Calculated properties

Q: What does HSE06 give for Cu3Pt6WMo2 (space group Cmmm)?
A: The electronic density of states near the Fermi level (within about 0.4 eV) is 0.408 states/eV per atom.

Task: estimate the r2SCAN result for LaCe5N6 (space group C2/m).
Answer: C11 224 GPa, C12 70.3 GPa, C13 72.5 GPa, C22 223 GPa, C23 71.8 GPa and C33 224 GPa

Q: What does r2SCAN give for GaZr3Hf3Sb2 (space group P-62m)?
A: The atomic volume is 21.5 A^3/atom.

Task: estimate the r2SCAN result for LuBiO3 (space group R-3).
Answer: formation energy from the elements -2.50 eV per atom

Q: What does r²SCAN+rVV10 give for LiRb2PS4 (space group Fddd)?
A: The E(VB) − E(VB−1) is 0.00 eV.

Q: What does r2SCAN give for ZnAgCa (space group C2/m)?
A: The shortest Zn–Zn bond length is 2.58 Å, the nearest-neighbour Ag–Zn distance is 2.65 Å and the nearest-neighbour Ca–Ag distance is 3.17 Å.

Task: estimate the HSE06 + SOC result for SnZnCu2SeS3 (space group P1).
Answer: ni(600 K) 3.1e+14 per cm³ and ni(900 K) 3e+16 per cm³

Q: What does r²SCAN+rVV10 give for C20H12Cl2N2 (space group P-1)?
A: The calculated Eg^dir is 2.70 eV.

Task: estimate the HSE06 result for the O_i defect in Y2Ba3O6 (space group I4/mmm) (remark: further charges may be stable).
Answer: (0/2−) transition level above the valence band 1.20 eV and (0/2−) transition level below the conduction band 2.78 eV

Q: What does r2SCAN give for AlPd3Ti2 (space group Cmmm)?
A: The magnitude of CQ(Al) is 2.74 MHz and the frequency of the uppermost Al NQR line is 0.813 MHz.

Q: What does PBEsol give for MgNa2SiSe4 (space group I-42m)?
A: The atomic volume is 22.6 A^3/atom.

Task: estimate the PBEsol+DMFT result for NiPd5Al6 (space group Immm).
Answer: calculated band-gap energy 0.00 eV

Task: estimate the r2SCAN result for Zn3CuRh2 (space group P4/mmm).
Answer: bare conduction-electron plasma energy Ep 5.62 eV, smallest principal Drude plasma energy ħω_p 4.97 eV, energy of the lowest-lying plasmon 12.99 eV, plasmonic quality factor −ε1/ε2 at 633 nm 0.23, total solar absorptance of an opaque surface 38 % and daylight transmission at 10 nm thickness 24 %

Task: estimate the r²SCAN + SOC result for p-type transport in ScKF4 (space group C2/m) (remark: The holes are so heavy that they may hop rather than move in bands, which the calculation assumes).
Answer: 900 K Seebeck coefficient when doped to 1e+18 carriers per cubic centimeter 894 uV/K, 900 K Seebeck coefficient when doped to 1e+19 carriers per cubic centimeter 696 uV/K, 900 K Seebeck coefficient when doped to 1e+20 carriers per cubic centimeter 497 uV/K and 900 K Seebeck coefficient when doped to 1e+21 carriers per cubic centimeter 298 uV/K

Task: estimate the r2SCAN result for Hg2K (space group Imma).
Answer: real permittivity ε′ at 633 nm 2.4 and imaginary permittivity ε″ at 633 nm 3.8

Q: What does r²SCAN+rVV10 give for AcNpN2I (space group P21/m)?
A: The net magnetization is 0.00 μ_B/atom.

Q: What does r2SCAN give for Ba2TiOF6 (space group Cc)?
A: The C11 is 99.7 GPa, the C12 is 42.1 GPa, the C13 is 39.2 GPa, the C22 is 94.9 GPa, the C23 is 49.9 GPa and the C33 is 110 GPa.

Q: What does r2SCAN give for Lu3GdS6 (space group P21/m)?
A: The F_vib(50 K) is 34 meV per atom, the F_vib(100 K) is 30 meV per atom, the F_vib(200 K) is 13 meV per atom, the F_vib(298 K) is -16 meV per atom, the F_vib(600 K) is -145 meV per atom and the F_vib(1000 K) is -376 meV per atom.

Q: What does r²SCAN+rVV10 give for Cu2Se3O6 (space group P-1)?
A: The linear pressure coefficient of Eg is -64.6 meV/GPa, the calculated band gap volume deformation potential is 1.60 eV, the calculated derivative of the smallest direct gap with respect to ln V is 1.42 eV, the log-log slope of magnetic moment versus volume is -0.01 and the bulk modulus under hydrostatic loading is 24.8 GPa.

Task: estimate the r²SCAN+rVV10 result for amorphous Zr0.66Sc0.22Al0.06Nb0.06O1.89 (remark: a learned potential made the glass).
Answer: high-frequency dielectric constant 4.57 and ε(0) 22.4

Task: estimate the r2SCAN result for Ga4AuCu3Ca2 (space group P-4m2).
Answer: atomic volume 18.1 A^3/atom

Task: estimate the r²SCAN+rVV10 result for wurtzite InAs (space group P63mc) (remark: without LO-TO splitting).
Answer: top zone-centre optical mode 215 1/cm
Experimentally, InAs (P63mc) has a highest zone-centre phonon of 217.2 cm⁻¹ (nanostructure, 78 K, Raman scattering).

Q: What does r2SCAN give for vacancy-ordered double perovskite HfCs2Br6 (space group Fm-3m) (initial symmetry I4/m)?
A: The static dielectric constant is 6.4.

Q: What does HSE06 give for rock-salt LiCl (space group Fm-3m)?
A: The calculated Eg^dir is 7.90 eV.
Experimentally, LiCl (Fm-3m) has a band gap of 9.4 eV.